Computed values

| Crystal | Symmetry | System | Method | Result | experimental value |
|---|---|---|---|---|---|
| olivine-type CaGaO₄Y | Pnma | calculated at 600 K | r2SCAN | lattice thermal conductivity 4.8 W/(m K); isotopically pure lattice thermal conductivity 4.9 W/(m K); lattice thermal conductivity in 100 nm grains 3.5 W/(m K); lattice thermal diffusivity 1.7 mm²/s; isochoric heat capacity 2.76 MJ/(m³ K); heat capacity weighted anharmonic linewidth percent of frequency 3.4 | - |
| cesium aluminate (CsAlO₂) | Fd-3m | (331) surface | r2SCAN | surface energy 1.1 J/m2 | - |
| Fe14GaSi | P4/mmm | - | r2SCAN + SOC | spin magnetisation 2.25 T | - |
| La₂MoO₆ | I4₁/acd | free holes | HSE06 + SOC | Seebeck coefficient at 600 K (doping 1e+18 per cm³) 805 μV/K; Seebeck coefficient at 600 K (doping 1e+19 per cm³) 607 μV/K; Seebeck coefficient at 600 K (doping 1e+20 per cm³) 409 μV/K; Seebeck coefficient at 600 K (doping 1e+21 per cm³) 210 μV/K | - |
| A7 phosphorus | - | - | vdW-DF3-opt1 | calculated band gap 0.0 eV | P (black phosphorus (orthorhombic, layered), Cmce): band gap = 0.28 eV (12 K, FTIR reflectivity) |
| CoCuGe₂Y | I-4m2 | - | r2SCAN + SOC | spin magnetisation 0.22 T | - |
| (101)-oriented La₂O₇PbZr surface | Imma | - | r2SCAN | surface energy 1.1 J/m2 | - |
| Ba₄Bi₅Ge₂ | P2/m | - | r2SCAN+rVV10 | electrons per atom (filled shells, Bi 6s) 1.8; band centre from the Fermi level (filled shells, Bi 6s) -10.70 eV; electrons per atom (filled shells, Bi 6p) 3.8; band centre from the Fermi level (filled shells, Bi 6p) -2.20 eV | - |
| As₅Sc₄Y | Immm | - | r2SCAN | elastic constant (C44) 46.8 GPa; elastic constant (C55) 82.7 GPa; elastic constant (C66) 47.5 GPa | - |
| CoF₂O₂ | P2/c | - | r2SCAN+U+rVV10 | elastic constant (C44) 27.0 GPa; elastic constant (C55) 4.5 GPa; elastic constant (C66) 3.2 GPa; elastic constant (C25) -1.6 GPa; elastic constant (C35) 0.6 GPa | - |
| (C₆H₁₀N₂)Br₂ | P-1 | - | r2SCAN+rVV10 shifted to the HSE06 gap | refractive index at 589 nm (at 39° from a) 1.67; refractive index at 589 nm (at 53° from a) 1.90; refractive index at 589 nm (at 42° from b) 1.94 | - |
| CaIn₆Mg | P-6m2 | - | r2SCAN | absorption of a small sphere in water (400 to 700 nm) 6.4 μm²/μm³; absorption of a small sphere in water (700 to 1350 nm) 1.3 μm²/μm³ | - |